DFT (r2SCAN) gives monoclinic V2TiCrRbO8 (space group No. 8) a bulk modulus of 153 GPa.

MACE-MPA-0 (machine-learned potential) gives orthorhombic TaSr2NO3 (space group No. 63) a bulk modulus of 120 GPa.

DFT (r2SCAN) predicts that rhombohedral CuCo3Sc2 (space group No. 166) has a bulk modulus of 129 GPa.

r2SCAN+rVV10 predicts that AlPSe (space group C2/m) has a bulk modulus of 23 GPa.

DFT (r2SCAN) predicts that hexagonal In2Pt3Ba (space group No. 191) has a bulk modulus of 111 GPa.

r2SCAN+rVV10 predicts that LaAgTe2 (space group P21/c) has a bulk modulus of 47 GPa.

DFT (r2SCAN) gives cubic VRu2Ge (space group No. 225) a bulk modulus of 258 GPa.

DFT (r2SCAN) gives tetragonal Ni2La3C2 (space group No. 119) a bulk modulus of 62 GPa.

r2SCAN+U gives goethite (iron(III) oxide-hydroxide) (space group No. 62) a bulk modulus of 122 GPa. Measurements on FeO(OH) (Pnma) find a bulk modulus of 111 GPa (compression to 24.5 GPa at room temperature).

DFT (r2SCAN) gives monoclinic Fe2Mn5 (space group No. 15) a bulk modulus of 92 GPa.

DFT (r2SCAN) gives tetragonal Ga3Co2Fe (space group No. 123) a bulk modulus of 155 GPa.

PET-OMat-S (machine-learned potential) gives Mg2FeCu3 (space group R-3m) (remark: not the ground state) a bulk modulus of 89 GPa.

DFT (r2SCAN) predicts that hexagonal Cd3Sc (space group No. 194) has a bulk modulus of 70 GPa.

DFT (r2SCAN) predicts that rhombohedral MoLaN3 (space group No. 161) has a bulk modulus of 151 GPa.

DFT-PBEsol gives trigonal YCdRbF6 (space group No. 149) a bulk modulus of 25 GPa.

DFT (r2SCAN) gives cubic InPt4Sm (space group No. 216) a bulk modulus of 174 GPa.

r2SCAN+rVV10 gives triclinic CsHS2O7 (space group No. 2) a bulk modulus of 17 GPa.

PET-OMat-S (machine-learned potential) predicts that rhombohedral BiRbTe2 (space group No. 166) has a bulk modulus of 24 GPa.

DFT (r2SCAN) gives tetragonal Ga4Au3La (space group No. 123) a bulk modulus of 96 GPa.

DFT (r2SCAN) predicts that HfRuAl5 (space group P4/mmm) has a bulk modulus of 125 GPa.

HSE12s predicts that hexagonal AlTi4C2S (space group No. 187) has a bulk modulus of 175 GPa.

DFT (r2SCAN) gives cubic ZrCa6S8 (space group No. 225) a bulk modulus of 55 GPa.

r2SCAN+rVV10 predicts that cubic thallium sesquioxide has a bulk modulus of 135 GPa. When it is measured, the bulk modulus is 147 GPa (powder, equation of state).

DFT (r2SCAN) predicts that cubic copper(I) arsenide (space group No. 221) has a bulk modulus of 139 GPa.